DFT results

CaMg8Pd4 (No. 139) was studied in DFT-r2SCAN, where its convex hull distance ΔE_hull equals 29 meV atom⁻¹, its cohesive energy equals 2.96 eV/atom, its total density of states (TDOS) at EF equals 0.39 per eV per atom, its bare Sommerfeld coefficient equals 12.0 mJ/(mol K²) and its mass per unit volume equals 4.39 g/cm^3.
Within DFT-r2SCAN, Hf2Mo3Al4 (No. 69) is found to have a convex hull distance ΔE_hull of 109 meV atom⁻¹, a cohesive energy of 5.18 eV/atom, a total density of states (TDOS) at EF of 0.55 per eV per atom, a bare Sommerfeld coefficient of 11.70 mJ/(mol K²), a mass per unit volume of 8.01 g/cm^3 and an energy of formation including the spin-orbit interaction of -0.289 eV/atom.
Within r2SCAN+rVV10, Sc6BiSb5 (No. 12) is found to have a convex hull distance ΔE_hull of 2 meV atom⁻¹, a cohesive energy of 4.57 eV/atom, a total density of states (TDOS) at EF of 0.15 per eV per atom, a bare Sommerfeld coefficient of 4.2 mJ/(mol K²), a mass per unit volume of 5.92 g/cm^3 and an energy of formation including the spin-orbit interaction of -1.083 eV/atom.
Within r2SCAN+U, Bi2MnRuO8 (No. 65) is found to have a S_vib(50 K) of 19 J/(mol K), a S_vib(100 K) of 67 J/(mol K), a S_vib(200 K) of 172 J/(mol K), a S_vib(298 K) of 260 J/(mol K), a S_vib(600 K) of 446 J/(mol K) and a S_vib(1000 K) of 594 J/(mol K).
Within DFT-r2SCAN, Ba3MgPt2O9 (No. 194) is found to have a S_vib(50 K) of 38 J/(mol K), a S_vib(100 K) of 114 J/(mol K), a S_vib(200 K) of 256 J/(mol K), a S_vib(298 K) of 369 J/(mol K), a S_vib(600 K) of 603 J/(mol K) and a S_vib(1000 K) of 788 J/(mol K).
Re2NiSn3 (No. 65) was studied in PBEsol+DMFT, where its Sommerfeld coefficient γ equals 6.690 mJ/(mol K²).
CeFeGe3 (No. 107) was studied in DFT-r2SCAN, where its convex hull distance ΔE_hull equals 18 meV atom⁻¹, its cohesive energy equals 4.48 eV/atom, its total density of states (TDOS) at EF equals 0.50 per eV per atom, its bare Sommerfeld coefficient equals 5.85 mJ/(mol K²) and its mass per unit volume equals 7.40 g/cm^3. When CeFeGe3 (I4mm) is measured, the Sommerfeld coefficient is 150 mJ/(mol K²) (BaNiSn3 type).
Within PBEsol+DMFT, Co4Si (No. 87) (-1% strain applied along the [001] axis) is found to have a Sommerfeld coefficient γ of 35.200 mJ/(mol K²).
Within PBEsol+DMFT at 600 K with a fixed double counting, CoNi3Si8 (No. 221) is found to have a magnetic-ion character at the poorer band edge in DMFT, set to 0 if gapless or if a wide band determines the gap of 0.00 % and an electronic heat capacity coefficient by DMFT of 5 mJ/(mol K²).
Within DFT-r2SCAN, Sc12In3Ga (P4/mmm) is found to have a convex hull distance ΔE_hull of 29 meV atom⁻¹, a cohesive energy of 4.01 eV/atom, a total density of states (TDOS) at EF of 0.62 per eV per atom, a bare Sommerfeld coefficient of 23.4 mJ/(mol K²) and a mass per unit volume of 4.37 g/cm^3.
Within DFT-r2SCAN, AgIn2 with Pd on 1 of 8 Ag sites is found to have a volume change relative to the constituent elements of -4.61 %, a ΔHf of -0.0924 eV/atom and an energy with respect to the most stable combination of other phases of 0.0098 eV/atom.
Nb2Fe3Ir (R-3m) was studied in DFT-r2SCAN, where its convex hull distance ΔE_hull equals 55 meV atom⁻¹, its cohesive energy equals 5.87 eV/atom, its total density of states (TDOS) at EF equals 0.95 per eV per atom, its bare Sommerfeld coefficient equals 13.44 mJ/(mol K²), its mass per unit volume equals 10.53 g/cm^3 and its energy of formation including the spin-orbit interaction equals -0.215 eV/atom.
Cr3N (No. 182) (under biaxial strain of -3% in the (0001) plane) was studied in PBEsol+DMFT, where its Sommerfeld coefficient γ equals 10.992 mJ/(mol K²).
V2FePd8 (No. 12) was studied in DFT-r2SCAN, where its convex hull distance ΔE_hull equals 34 meV atom⁻¹, its cohesive energy equals 4.47 eV/atom, its total density of states (TDOS) at EF equals 0.79 per eV per atom, its bare Sommerfeld coefficient equals 20.5 mJ/(mol K²) and its mass per unit volume equals 10.49 g/cm^3.
delafossite PdCrO2 was studied in DFT-r2SCAN, where its convex hull distance ΔE_hull equals 0.0 meV atom⁻¹, its cohesive energy equals 5.01 eV/atom, its total density of states (TDOS) at EF equals 0.13 per eV per atom, its bare Sommerfeld coefficient equals 1.20 mJ/(mol K²) and its mass per unit volume equals 7.08 g/cm^3. When it is measured, the Sommerfeld coefficient is 1.4 mJ/(mol K²) (in the antiferromagnetic state, from 0.35 to 4 K, by heat capacity, on a polycrystal).
Within DFT-r2SCAN, Na3CeNp2N6 (No. 12) is found to have a cohesive energy of 4.84 eV/atom, a total density of states (TDOS) at EF of 0.09 per eV per atom, a bare Sommerfeld coefficient of 2.4 mJ/(mol K²), a mass per unit volume of 7.07 g/cm^3 and an energy of formation including the spin-orbit interaction of -1.150 eV/atom.